First-principles data

Al2NP (space group Pmn21, no. 31), -2% isotropic strain within the (001) plane / r2SCAN / atomic volume: 14.2 A^3/atom
ScPt5Al (space group P4/mmm, no. 123) / r2SCAN / atomic volume: 16.0 A^3/atom
Na5Cr3F14 (space group P21/c) / r²SCAN+U / atomic volume: 12.3 A^3/atom; vs experiment: volume 12.55 Å³/atom (293 K, diffraction)
Ta4GaSi (space group P4/mcc) / r2SCAN / atomic volume: 16.4 A^3/atom
TlV2WO8 (space group C2/m) / r²SCAN+U / atomic volume: 16.9 A^3/atom
La4PrN5 (space group Immm, no. 71) / r2SCAN / atomic volume: 18.5 A^3/atom
ZnMoF6 (space group C2/m, no. 12) / r²SCAN+U / atomic volume: 14.2 A^3/atom
ZrVSn (space group I4/mmm, no. 139) / r²SCAN+D3(BJ)-ATM+SOC / atomic volume: 19.4 A^3/atom
K5IrO6 (space group C2/m, no. 12) / r2SCAN / atomic volume: 16.6 A^3/atom
W2TiMoS8 (space group P3m1), -0.8% biaxial strain in the (0001) plane / r²SCAN+rVV10 / atomic volume: 18.1 A^3/atom
Sc6MnPt5 (space group Immm) / r2SCAN / atomic volume: 18.0 A^3/atom
NiMn (space group Pmmn) / PET-OMat-S (machine-learned potential) / atomic volume: 10.7 A^3/atom; vs experiment: NiMn (P4/mmm): volume 11.89 Å³/atom (diffraction)
SrAg4Cd (space group P-6m2) / PBEsol / atomic volume: 21.5 A^3/atom
MnFe3Pd3Ni (space group Pmm2, no. 25) / SevenNet-0 (machine-learned potential) / atomic volume: 13.2 A^3/atom
ZrIr2Pt (space group P4/mmm, no. 123) / PBEsol / atomic volume: 15.4 A^3/atom
NaCl·H2O (space group Pmma) / r²SCAN+rVV10 / atomic volume: 13.7 A^3/atom